- jeppeite (K2Ti6O13) (C2/m, no. 12): GGA-PBE calculated least direct gap 2.92 eV; vs measured: band gap = 3.5 eV (powder)
- CsTlSnO3 (C2/c): HSE calculated least direct gap 3.37 eV, calculated band gap with spin-orbit coupling 3.07 eV, calculated least direct gap with spin-orbit coupling 3.14 eV
- NaLiO2 (P63/mmc): r²SCANh calculated least direct gap 3.36 eV, density 2.59 g/cm³, energy above competing phases -24 meV/atom
- Rb2NaErF6 (Fm-3m): HSE (remark: 4f levels left out) calculated least direct gap 8.89 eV
- CsRb2YBr6 (P21/c): HSE calculated least direct gap 5.75 eV, calculated band gap with spin-orbit coupling 5.61 eV
- CsNaS3 (Cmc2_1, no. 36): HSE calculated least direct gap 2.58 eV, calculated band gap with spin-orbit coupling 2.55 eV, density 2.87 g/cm³, energy above competing phases 28 meV/atom
- KRhTe2 (P-3m1): HSE calculated least direct gap 1.55 eV, calculated band gap with spin-orbit coupling 0.60 eV, calculated least direct gap with spin-orbit coupling 1.36 eV
- Tl2Te (P-3m1, no. 164): r²SCAN+rVV10 calculated least direct gap 1.04 eV, calculated band gap with spin-orbit coupling 0.00 eV
- Be4SeO7 (P6_3mc, no. 186): HSE calculated least direct gap 3.45 eV, calculated band gap with spin-orbit coupling 3.45 eV
- Cu4ZrO4 (P2_1/c, no. 14): r²SCAN calculated least direct gap 0.91 eV
- SmN (Fm-3m): HSE (remark: 4f levels left out) calculated least direct gap 0.89 eV; vs measured: SmN (rock salt, Fm-3m): smallest direct gap = 1.0 eV (film, 300 K, optical reflection and transmission)
- Ag3Sc2V3O12 (Ia-3d, no. 230): r²SCAN calculated least direct gap 2.48 eV
- InSiS3 (R-3, no. 148): HSE calculated least direct gap 2.84 eV
- CaZn(SO4)2 (P-3): r²SCAN calculated least direct gap 6.26 eV
- Cs2LaAcO4 (P2/m, no. 10): HSE calculated least direct gap 3.68 eV, calculated band gap with spin-orbit coupling 3.40 eV, calculated least direct gap with spin-orbit coupling 3.40 eV
- Li2NbO2N (C2/c, no. 15): HSE calculated least direct gap 2.21 eV, calculated band gap with spin-orbit coupling 2.19 eV
- MnTe2O5 (Pbcn, no. 60): HSE calculated least direct gap 3.17 eV, calculated band gap with spin-orbit coupling 2.96 eV
- Ca4Sb2O (P2_1/m, no. 11): r²SCAN+rVV10 calculated least direct gap 0.91 eV, calculated band gap with spin-orbit coupling 0.82 eV
- KBaInAs2 (C2/m, no. 12): r²SCAN+rVV10 calculated least direct gap 0.43 eV
- KSb5S8 (Pc, no. 7): r²SCANh calculated least direct gap 2.41 eV; vs measured: optical gap = 1.82 eV (crystalline)
- Ca4LaO(BO3)3 (Cm, no. 8): PBE0 calculated least direct gap 6.75 eV
- C15H9BrClN2O3Re (P-1, no. 2): r²SCAN+rVV10 calculated least direct gap 1.96 eV, calculated band gap with spin-orbit coupling 1.83 eV
- KGe2VCl8 (P-1, no. 2): HSE calculated least direct gap 2.41 eV
- Sb2PoSe2 (R3m, no. 160): HSE calculated least direct gap 0.66 eV, calculated band gap with spin-orbit coupling 0.00 eV
- Lu3PO3 (C2/m): r²SCAN calculated least direct gap 1.89 eV
- C2H18CdN2O12S2 (P-1, no. 2): HSE calculated least direct gap 6.84 eV, calculated band gap with spin-orbit coupling 6.71 eV
- C12H24Cl2CuN4O18Sr2 (P-1, no. 2): HSE calculated least direct gap 3.70 eV
- NpSeI (Pmmn, no. 59): r²SCAN+rVV10 calculated least direct gap 1.34 eV, calculated band gap with spin-orbit coupling 0.96 eV
- Nd2GeO5 (P2_1/c, no. 14): HSE (remark: 4f levels left out) calculated least direct gap 5.69 eV
- CdP2 (P2_1/c, no. 14): HSE calculated least direct gap 1.18 eV, calculated band gap with spin-orbit coupling 1.18 eV; vs measured: CdP2 (P43212): band gap = 2.02 eV (single crystal, 293 K); CdP2 (phase not stated): band gap = 1.93 eV (approximate)
- PbFeIO6 (P312, no. 149): HSE calculated least direct gap 2.86 eV, calculated band gap with spin-orbit coupling 2.67 eV
- CsBa2SnS4Cl (P21/c), on the r2SCAN+rVV10 structure: G0W0@PBE calculated least direct gap 4.22 eV